Calculated properties

crystal & space group & case & functional & remark & result & observed \\
\hline
Ca3PdGa3Ge2 & P-62m & - & DFT (r2SCAN) & metallic, and in good metals electrons carry most of the heat & B/G ratio 1.43; longitudinal wave speed c$_{L}$ 4.94 km s⁻¹; transverse sound velocity 2.97 km s⁻¹; average sound speed v$_{avg}$ 3.28 km s⁻¹; Debye temperature θ$_{D}$ 359 K; minimal lattice thermal conductivity (k$_{min}$) 0.81 W/mK & - \\
TlHg2CdF8 & Pmmm & - & DFT (r2SCAN) & - & cell volume per atom 14.2 Å³ per atom & - \\
Al$_{4}$PAs$_{3}$ & I$\bar{4}$2m & - & WC & - & calculated energy gap 1.28 eV & - \\
Ba2PdNbO6 & Fm-3m & - & DFT (r2SCAN) & - & reflectivity for light of wavelength 450 nm 18 %; reflectivity for light of wavelength 550 nm 16 %; reflectivity for light of wavelength 633 nm 12 %; reflectivity for light of wavelength 650 nm 11 % & - \\
GaZr$_{4}$N$_{3}$ & P6$_{3}$/mmc & Mg interstitial (Mg$_{i}$) & DFT (r2SCAN) & with one Ga atom pushed out of its site, with the framework broken & binding energy for single-Mg insertion -0.87 eV & - \\
strontium fluorapatite (Sr$_{5}$(PO$_{4}$)$_{3}$F) & - & - & hybrid DFT (HSE06) & - & calculated energy gap 7.13 eV & - \\
C$_{3}$H$_{3}$CuN$_{2}$ & P2$_{1}$/c & - & r²SCAN+rVV10 shifted to the HSE06 gap & - & RI at 589 nm (close to the ab-plane normal) 1.72; refractive index n along [010] at λ = 589 nm 1.79; refractive index at 589 nm in a direction 4° from the a axis 1.92 & - \\
VRhGe & F$\bar{4}$3m & temperature: 300, grain: 20 & r²SCAN+rVV10 & - & largest eigenvalue of κ$_{lat}$ (r2SCAN, phonon BTE, T = 300 K) 29.79 W/mK; lattice contribution to the thermal conductivity at room temperature (directional average, single isotope per element, r2SCAN + BTE) 31.04 W/mK; four-phonon contribution to the total scattering rate of heat-carrying phonons at room temperature (BTE, r2SCAN) 4.1 %; thermal-conductivity-weighted median phonon mean free path at room temperature from r2SCAN BTE calculations 100.6 nm; lattice thermal conductivity along the a axis at room temperature from the Boltzmann transport equation with r2SCAN 29.79 W/mK; κ$_{L}$ along b at room temperature (r2SCAN, phonon BTE) 29.79 W/mK & - \\
antifluorite Na$_{2}$Se & Fm$\bar{3}$m & - & diffusion Monte Carlo on cohesion (with LDA's fixed nodes, against r²SCAN+rVV10) & - & DMC correction to the cohesive energy -0.04 eV/atom & - \\
MgCoRu$_{2}$C & P4/mmm & 99Ru Mössbauer spectrum & DFT (r2SCAN) & - & isomeric shift of ruthenium referred to Ru metal -0.36 mm/s; electric quadrupole interaction parameter eQV_zz for ruthenium 0.76 mm/s; electric field gradient V$_{zz}$ at Ru 9.81 ×10²¹ V/m²; EFG asymmetry (Ru) 0.74 & - \\
AlB2P3 & P3m1 & +1.5% uniaxial strain along [0001], other dimensions held & DFT-PBEsol & - & strain energy 3.035 meV/atom; uniaxial stress (tension positive) 4.471 GPa & - \\
CaRuGe$_{3}$ & P6$_{3}$/mmc & - & DFT (r2SCAN) & - & bulk modulus B$_{0}$ 106 GPa & - \\
Ag$_{5}$BiF$_{8}$ & I$\bar{4}$m2 & hole carriers & r²SCAN+SOC & The holes are so heavy that they may hop rather than move in bands, which the calculation assumes & absolute Seebeck coefficient S(T = 600 K) at doping level N = 1e+18 cm⁻³ 822 μV K⁻¹; absolute Seebeck coefficient S(T = 600 K) at doping level N = 1e+19 cm⁻³ 624 μV K⁻¹; absolute Seebeck coefficient S(T = 600 K) at doping level N = 1e+20 cm⁻³ 425 μV K⁻¹; absolute Seebeck coefficient S(T = 600 K) at doping level N = 1e+21 cm⁻³ 223 μV K⁻¹ & - \\
Fr$_{2}$Ag$_{2}$ZrSe$_{4}$ & C222 & - & r²SCAN+rVV10 & - & constant-volume specific heat capacity at 298 K 0.203 J/g·K & - \\
TiVN$_{2}$ & P4/mmm & isolated Te solute atom & DFT (r2SCAN) & it replaces V; with a chemical potential of -1.68 eV for the replaced atom & dissolution energy from the elemental solute 6.85 eV & - \\
LaZnSn & P$\bar{6}$m2 & - & DFT (r2SCAN) & - & number of electrons in occupied 5s states per Sn atom 1.4; occupied Sn 5s band center relative to the Fermi level -7.68 eV; number of electrons in occupied 5p states per Sn atom 3.4; occupied Sn 5p band center relative to the Fermi level -2.24 eV & - \\
tetragonal zircon BiVO4 & I41/amd & +3% uniaxial strain along [001] & DFT-PBEsol & - & lowest optical phonon frequency at Γ (imaginary shown as negative) 53.41 cm-1; lattice thermal conductivity at room temperature, averaged over x, y and z 1.580 W/mK; phonon thermal conductivity perpendicular to the c-axis at room temperature 1.454 W/mK; phonon thermal conductivity along the c-axis at room temperature 1.831 W/mK; direction-averaged lattice contribution to the thermal conductivity at room temperature with every element isotopically pure 1.580 W/mK & unstrained BiVO4 (C2/c): thermal conductivity 1.74 W/(m K) (polycrystal, 96% dense, 295 K, laser flash diffusivity with DSC heat capacity) \\
Ge$_{2}$Sb$_{2}$Te$_{5}$(0001) [P$\bar{3}$m1]/CdS(0001)A [P6$_{3}$mc] junction & - & - & r²SCAN+rVV10 & - & work of separation (WoS) 0.37 J/m2; minimum distance across the interface d$_{min}$ 3.18 Å; interfacial dipole energy -0.55 eV & - \\
C$_{12}$H$_{8}$Br$_{2}$N$_{4}$Ni & Pnnm & - & r²SCAN+rVV10 & - & conduction-band density-of-states effective mass 3.7 m_0; effective density of states at the conduction band edge at room temperature 1.8e+20 per cm³; energy of the next same-spin conduction band above the lowest conduction band 0.00 eV; energy offset to the CBM of the other spin channel 0.02 eV; m$_{h}$ 1.3 m_0; hole density-of-states effective mass 2.8 m_0 & - \\
ScRhTe & F-43m & - & PBEsol+DMFT & - & largest local d moment surviving at long times in the paramagnet 0.025 μ_B; largest instantaneous d-shell magnetic moment 1.102 μ_B & - \\
A-site-ordered perovskite CaCu$_{3}$Ti$_{4}$O$_{12}$ & - & neutral O vacancy (V$_{O}$), μ_O at the O-rich limit & DFT (r2SCAN) & - & E$_{form}$ 3.69 eV & - \\
Sn$_{2}$HfGeAs$_{4}$ & Cm & - & PET-MAD-S 1.6 (machine-learned potential) & - & formation energy from the elements 0.01 eV/atom & - \\
Na$_{2}$SrZnAs$_{2}$ & Pmc2$_{1}$ & - & DFT (r2SCAN) & - & E(VB) − E(VB−1) 0.07 eV & - \\
HoPS$_{4}$ & I4$_{1}$/acd & - & DFT (r2SCAN) & - & Ho root mean square displacement (1D RMSD) at 298 K 0.098 Å; P root mean square displacement (1D RMSD) at 298 K 0.091 Å; S root mean square displacement (1D RMSD) at 298 K 0.110 Å & - \\